Computed values

compound	symmetry	theory	net magnetic moment μ [μB/atom]	experiment
SrCa2O2(O2)	I4/mmm	DFT-r2SCAN	0.0	-
Cu2MnIn	Fm-3m	DFT-r2SCAN	1.0	saturation moment per atom = 1 μB (moment per Mn)
Ta2NSe2	P-3m1	optB86b-vdW	0.0	-
Mn3KO6	Ama2	DFT-r2SCAN	0.0	-